Simulation summary

[r2SCAN meta-GGA] Mn3HgTe4 (P1), +1.5% uniaxial strain along [010]: a = 4.477 angstrom, lattice parameter b = 7.508 angstrom, c = 7.754 angstrom, theoretical density = 5.580 g/cm³, mean nearest-neighbour (NN) spacing = 2.747 angstrom, shortest Hg–X distance (X in the first shell) = 2.842 angstrom
[r2SCAN meta-GGA] monoclinic Mo2Hf2C3 (C2/m): bulk modulus B0 = 223 GPa
[r2SCAN meta-GGA] tetragonal Zn2LaSr (P4/mmm): width of the hyperbolic region = 0.00 eV, average interband ε₂ between 800 and 2500 nm = 36
[r2SCAN+rVV10] cubic TlLiCs2Br6 (Fm-3m): atomic volume = 32 A^3/atom
[r2SCAN meta-GGA] orthorhombic MnB4 (Pnnm): shear modulus G = 263 GPa, elastic modulus = 602 GPa, Poisson coefficient = 0.14, theoretical density = 4.53 g/cm³, bulk modulus (K) = 273 GPa, Ranganathan–Ostoja-Starzewski anisotropy index = 0.24; vs lab value: MnB4 (C2/m): density 4.45 g/cm³ (X-ray density); MnB4 (monoclinic, Peierls-distorted, P21/c): bulk modulus 254 GPa (synchrotron powder X-ray diffraction in diamond anvil cell)
[r2SCAN meta-GGA] orthorhombic Pt4IrCo4 (Cmcm): net spin moment = 1.2 μB per atom
[r2SCAN meta-GGA] hexagonal GaFeDy3S7 (P63): average Dy Bader charge = 1.99 e, average Fe Bader charge = 1.07 e, average Ga Bader charge = 1.32 e, average S Bader charge = -1.19 e
[HSE06+SOC] monoclinic SnCu2S3 (Cc), n-type conduction: 900 K Seebeck coefficient when doped to 1e+18 carriers per cubic centimeter = -257 μV K⁻¹, 900 K Seebeck coefficient when doped to 1e+19 carriers per cubic centimeter = -213 μV K⁻¹, 900 K Seebeck coefficient when doped to 1e+20 carriers per cubic centimeter = -106 μV K⁻¹
[r2SCAN+rVV10] P-4m2 AlInAs2(100) [zincblende (110)] on P-4m2 InGaAs2(112) [zincblende (110)], fit 3 (remark: not checked against measurements): barrier height for holes going from AlInAs2 to InGaAs2 = -0.23 eV, barrier height for electrons going from InGaAs2 to AlInAs2 = 0.66 eV
[r2SCAN with HSE06 band edges] Tb3Cu3Sb4 (I-43d), Sb vacancy (remark: 4f levels left out): (0/−) charge transition level above the VBM = 0.28 eV, (0/−) charge transition level below the CBM = 0.30 eV
[PET-OMAD-S (machine-learned potential)] wurtzite CdSe (P63mc): bulk modulus B0 = 51 GPa; vs lab value: bulk modulus 53 GPa
[r2SCAN meta-GGA] trigonal In3Cu8Mg (P3m1): absorptive part of the interband relative permittivity at 0.5 eV = 104, absorptive part of the interband relative permittivity at 0.75 eV = 103, absorptive part of the interband relative permittivity at 1 eV = 50, absorptive part of the interband relative permittivity at 1.25 eV = 31, absorptive part of the interband relative permittivity at 1.5 eV = 32, absorptive part of the interband relative permittivity at 2 eV = 28
[r2SCAN+rVV10] trigonal GeO2(10-10)/MgBr2(0001): minimum atom–atom distance between film and substrate = 1.88 angstrom
[LAK] Hf4AlB2Te (P-6m2): calculated band gap = 0.0 eV
[r2SCAN meta-GGA] TaNb4Cd5 (Amm2): room-temperature resistivity = 43 μΩ·cm
[PBEsol+U] cubic ZnMnIn2F6 (Fm-3m), [110] axis strained by -3%, remaining dimensions unchanged: net spin moment = 0.5 μB per atom
[r2SCAN+U] cubic Mo2MgO4 (Fd-3m): distance to the convex hull = 0.0 meV per atom, theoretical density = 5.49 g/cm³
[r2SCAN+rVV10] WB(001)/hexagonal MoS2(0001) (remark: this method failed a lab check: work of separation): work of separation W_sep = 0.81 J/m2
[r2SCAN meta-GGA] hexagonal ZnSrGe (P-6m2), (11-22) face: surface energy γ = 0.8 J/m2
[r2SCAN+rVV10] LaTe(100)/Ga2Se3(010) (remark: this method failed a lab check: work of separation): work of separation W_sep = 1.29 J/m2
[r2SCAN+rVV10] orthorhombic PtRb2Se2 (Immm): shear modulus G = 17.5 GPa, elastic modulus = 44.9 GPa, Poisson coefficient = 0.29, theoretical density = 6.06 g/cm³, bulk modulus (K) = 33.0 GPa, Ranganathan–Ostoja-Starzewski anisotropy index = 1.8
[MACE-MPA-0 (machine-learned potential)] tetragonal InAgY4 (P4/mmm): single-crystal elastic constant C44 = 34.26 GPa, VRH Poisson's ratio = 0.290, polycrystalline longitudinal sound velocity = 3.818 km s⁻¹, polycrystalline shear wave velocity = 2.076 km s⁻¹, θD from the mean sound velocity = 226.2 K
[r2SCAN meta-GGA] tetragonal GaCo4Pt4 (I4/mmm): ΔEf = -0.2 eV per atom
[HSE06+D3(BJ)] Bi2Te3-type In2Te3, under uniaxial strain of +2.4% in the [0001] direction: DOS within ~0.2 eV of EF = 0.170 states/eV per atom, E(ε) − E(0) = 2.323 meV per atom, uniaxial stress σ (positive in tension) = 1.016 GPa
[r2SCAN+rVV10] trigonal C7H3N2NaO6 (P3121): number of electrons in occupied 1s states per H atom = 0.6, normalized first moment of the occupied H 1s projected density of states about the VBM = -5.63 eV
[HSE06 hybrid DFT] tetragonal Ni2Co3 (P4/mmm): atomic volume = 11 A^3/atom
[r2SCAN meta-GGA] tetragonal MgSr2O2Cl2 (I4/mmm): abs(CQ) for Mg = 23.2 MHz, max. NQR freq. (Mg) = 6.96 MHz, EFG Vzz (O) = -1.48 ×10²¹ V/m², O-site field-gradient asymmetry parameter = 0.81, abs(CQ) for O = 0.916 MHz, max. NQR freq. (O) = 0.250 MHz
[r2SCAN+rVV10] K4Tm3ScSe8 (R-3m): n-type DOS effective mass = 1.1 m_e, conduction-band effective DOS at 300 K = 3.1e+19 cm⁻³, energy separation between the two lowest conduction bands = 0.01 eV, effective mass (holes) = 0.65 m_e, density of states effective mass of holes = 1.3 m_e, effective DOS Nv (T = 300 K) = 3.8e+19 cm⁻³
[r2SCAN meta-GGA] FeRu6Al5 (Immm): nearest-neighbour Fe–Ru distance = 2.55 angstrom, nearest-neighbour Ru–Al distance = 2.56 angstrom
[r2SCAN meta-GGA] Zr2Au (C2/m): density of electronic states at εF = 0.47 per eV per atom
[r2SCAN meta-GGA] monoclinic AcCe2LaN4 (P2/m): average QTAIM atomic volume of La = 20.4 Å^3, average QTAIM atomic volume of Ce = 18.2 Å^3, average QTAIM atomic volume of Ac = 22.8 Å^3, average QTAIM atomic volume of N = 15.9 Å^3
[r2SCAN+U] triclinic FeMgP2O7 (P-1): Mg RMS displacement per axis at 0 K = 0.053 angstrom, Fe RMS displacement per axis at 0 K = 0.045 angstrom, P RMS displacement per axis at 0 K = 0.040 angstrom, O RMS displacement per axis at 0 K = 0.058 angstrom